DFT results

## pyrochlore dysprosium stannate
r2SCAN results
remark: 4f levels left out
energy above the ground-state hull: 0.0 meV per atom
density: 8.00 g/cm3
formation enthalpy with spin-orbit coupling: -2.858 eV per atom
measured: formation enthalpy = -2.894 eV/atom (drop solution calorimetry with the oxides' enthalpies)

## Mn3Ni7PdPt in No. 47, under an applied pressure of 1.5 GPa
SOGGA results
atomic volume: 11.5 A^3/atom

## CClFY2 in No. 156
r2SCAN+rVV10 results
energy above the ground-state hull: 18 meV per atom
energy of cohesion: 6.01 eV per atom
density: 4.53 g/cm3

## CaSe4Sr3 in No. 65
r2SCAN+rVV10 and r2SCAN results
wavenumber of the most intense infrared band: 153 cm-1
intensity of the strongest infrared line: 482 km/mol
total integrated IR intensity: 1768 km/mol
max. polar LO freq.: 230 cm-1